a (110)-oriented ordered MgSiAs1.5P0.5 surface (C2, No. 5) (top layer half a layer of As, then Mg, from the bulk band edges) was studied in HSE06, where its VBM depth below vacuum equals 5.18 eV.

a (11-20)-oriented KInO2 surface (P6_3/mmc, No. 194) (d_slab = 8.3 Å) was studied in HSE06, where its VBM depth below vacuum equals 4.85 eV.

Within r2SCAN, a (11-1)-oriented La2CuS4 surface (P2_1/c, No. 14) (top layer S, then Cu (out of CuS), S (out of CuS), S, La, S, La and S, from the bulk band edges) is found to have a VBM depth below vacuum of 4.97 eV.

The (010) surface of InAsO4·H2O (P-1) (ending in O over H, from the bulk band edges) was studied in HSE06, where its VBM depth below vacuum equals 8.28 eV.

Within r2SCAN, a (001)-oriented Ca2Fe7O11 surface (C2/m, No. 12) (top layer half a layer of O, then Fe and O, from the bulk band edges) is found to have a VBM depth below vacuum of 4.55 eV.

a (201)-oriented ordered ZrSe0.5S1.5 surface (C2/m, No. 12) (top layer S, then S, Zr, S and Zr, from the bulk band edges) was studied in HSE06, where its VBM depth below vacuum equals 6.86 eV. Experimentally, ZrSe0.5S1.5 (alloy, P-3m1) has a surface ionisation energy of 6.74 eV ((001) face, photoemission threshold).

a (102)-oriented Cu[B(OH)4]Cl surface (P4/n, No. 85) (top layer half a layer of H, then O (out of OH), half a layer of Cu2O2H2Cl2, H (out of OH), BO, O, half a layer of H and 2 H, from the bulk band edges) was studied in r2SCAN, where its VBM depth below vacuum equals 6.46 eV.

The (010) surface of Ca2ScGaTe5 (Cmc21) (ending in ScTe over Te, from the bulk band edges) was studied in HSE06, where its VBM depth below vacuum equals 5.41 eV.

a (110)-oriented AuGeP surface (C2, No. 5) (top layer Ge, then Au, from the bulk band edges) was studied in r2SCAN, where its VBM depth below vacuum equals 4.64 eV.

Within HSE06, the (001) surface of GdScS3 (Pnma) (ending in 2 S over S, from the bulk band edges) is found to have a VBM depth below vacuum of 6.28 eV.

Within r2SCAN+rVV10, a (110)-oriented Ga2SnTe surface (I-42d, No. 122) is found to have a VBM depth below vacuum of 4.64 eV.

The (110) surface of Mg(NH3)(H5BN)2 (magnesium amidoborane monoammoniate) (P2_1/c, No. 14) (top layer half a layer of H, then half a layer of H, HB, 2 H (out of H2B), half a layer of N2H4, half a layer of H, half a layer of N2H4, B (out of H2B), half a layer of H, 2 H, 2 H, MgN2, half a layer of H and MgH2, from the bulk band edges) was studied in HSE06, where its VBM depth below vacuum equals 7.40 eV.

Within HSE06, a (11-1)-oriented Ge2MoO6 surface (C2/c, No. 15) (top layer O, then Ge, from the bulk band edges) is found to have a VBM depth below vacuum of 6.47 eV.

Within r2SCAN, the (10-1) surface of CaAl2O4 (monocalcium aluminate) (P2_1, No. 4) is found to have a VBM depth below vacuum of 6.89 eV.

a (001)-oriented Sr4As2O surface (I4/mmm, No. 139) was studied in r2SCAN, where its VBM depth below vacuum equals 3.18 eV.

Within HSE06, a (100)-oriented B2NP surface (P-4m2, No. 115) (d_slab = 10.1 Å) is found to have a VBM depth below vacuum of 5.38 eV.

Within BEEF-vdW, a (001)-oriented RbNaCdO2 surface (C2/c, No. 15) (d_slab = 4.8 Å) is found to have a VBM depth below vacuum of 3.07 eV.

a (001)-oriented Ba3Nb2O2(PO4)4 surface (P-1, No. 2) (top layer O, then BaO, from the bulk band edges) was studied in r2SCAN, where its VBM depth below vacuum equals 6.58 eV.

Within HSEsol+SOC, a sheet of Bi3InSb2Te9 (Cm, No. 8) (1 layer thick) (remark: doubtful) is found to have a VBM depth below vacuum of 5.38 eV.

a (0001)-oriented ordered Ca2Ge0.5Si0.5 surface (R-3m, No. 166) (top layer Ca, then Si, from the bulk band edges) was studied in r2SCAN, where its VBM depth below vacuum equals 2.94 eV.

Within HSE06, a (110)-oriented Mg2InSbN4 surface (Pmn2_1, No. 31) (top layer InN, then MgN, from the bulk band edges) is found to have a VBM depth below vacuum of 5.62 eV.

Within r2SCAN, the (100) surface of LaSF (lanthanum fluoride sulfide) (P4/nmm, No. 129) (top layer half a layer of LaSF, then LaSF, from the bulk band edges) is found to have a VBM depth below vacuum of 5.66 eV.

Within r2SCAN, the (110) surface of Y2(SeO3)2(SeO4) (C2/c) is found to have a VBM depth below vacuum of 7.36 eV.

Within r2SCAN, a (10-10)-oriented trigonal gadolinium trihydride surface (top layer GdH3, then H, from the bulk band edges) is found to have a VBM depth below vacuum of 2.74 eV.